DFT results

Task: estimate the r2SCAN result for SrNiGe3 (I4mm).
Answer: resistivity at 300 K 20.6 μΩ cm

Q: What does r2SCAN give for NiCu3 (I4/mmm, tetragonal)?
A: The resistivity at 300 K is 2.4 μΩ cm.
In experiments on Cu0.75Ni0.25 (alloy, Fm-3m), the resistivity is 30.6 μΩ cm (polycrystal, 293 K, annealed, nominal composition).

Task: estimate the r2SCAN result for Zn2PtAg (P4/mmm, tetragonal).
Answer: resistivity at 300 K 5.2 μΩ cm

Task: estimate the r2SCAN result for Ti5Ge3 (P63/mcm, hexagonal).
Answer: resistivity at 300 K 57.0 μΩ cm
As measured, it has a resistivity of 163.9 μΩ cm (298 K).

Q: What does r2SCAN give for TaNb4C4 (I4/m)?
A: The resistivity at 300 K is 35.3 μΩ cm.

Q: What does PBEsol give for SrTiPt (P4/nmm) (on the lattice of SrHfPt)?
A: The resistivity at 300 K is 32.1 μΩ cm.

Q: What does r2SCAN give for MgYCu2 (Fm-3m, cubic) (remark: doubtful: two programs disagree under PBEsol)?
A: The resistivity at 300 K is 26.4 μΩ cm.

Q: What does r2SCAN give for PdAsS (P213)?
A: The resistivity at 300 K is 54.0 μΩ cm.

Task: estimate the r2SCAN result for Zr2HfC2N (P-3m1, trigonal) (lattice fixed to that of Zr2NbC2N).
Answer: resistivity at 300 K 10.1 μΩ cm

Task: estimate the r2SCAN result for Sc3SiSe2 (Immm, orthorhombic).
Answer: resistivity at 300 K 19.2 μΩ cm

Q: What does PBEsol give for Nb4ZnC2S (P-6m2, hexagonal)?
A: The resistivity at 300 K is 40.6 μΩ cm.

Task: estimate the r2SCAN result for Hf2N (dihafnium nitride) (I41/amd, tetragonal).
Answer: resistivity at 300 K 48.0 μΩ cm

Task: estimate the r2SCAN result for Sr2PdAuAs2 (P-6m2).
Answer: resistivity at 300 K 19.0 μΩ cm

Q: What does PBEsol + SOC give for SrSn (Cmcm, orthorhombic)?
A: The resistivity at 300 K is 44.0 μΩ cm.

Task: estimate the PBEsol + SOC result for Hf5Ge3 (P63/mcm, hexagonal).
Answer: resistivity at 300 K 39.0 μΩ cm
When it is measured, the resistivity is 190 μΩ cm (polycrystal, 293 K, four-probe).

Q: What does r2SCAN give for CuNiSb (P4/nmm)?
A: The resistivity at 300 K is 14.8 μΩ cm.

Task: estimate the r2SCAN result for Sc2H2S (P63/mmc, hexagonal).
Answer: resistivity at 300 K 27.5 μΩ cm

Task: estimate the r2SCAN result for Mo3NiB3 (Cmcm, orthorhombic).
Answer: resistivity at 300 K 24.0 μΩ cm

Task: estimate the PBEsol + SOC result for TiW (Amm2, orthorhombic).
Answer: resistivity at 300 K 36.0 μΩ cm

Task: estimate the r2SCAN result for TaAl (P63/mmc, hexagonal).
Answer: resistivity at 300 K 14.0 μΩ cm
As measured, TaAl (phase not stated) has a resistivity of 27 μΩ cm.

Q: What does PBEsol + SOC give for HfZr2N3 (P-3m1)?
A: The resistivity at 300 K is 12.0 μΩ cm.

Task: estimate the PBEsol + SOC result for Ir2ZnB2 (I4/mmm, tetragonal).
Answer: resistivity at 300 K 15.0 μΩ cm

Task: estimate the r2SCAN result for B2 ScZn (Pm-3m).
Answer: resistivity at 300 K 20.0 μΩ cm

Q: What does PBEsol give for ScAl3 (R-3m) (on the lattice of YAl3)?
A: The resistivity at 300 K is 25.7 μΩ cm.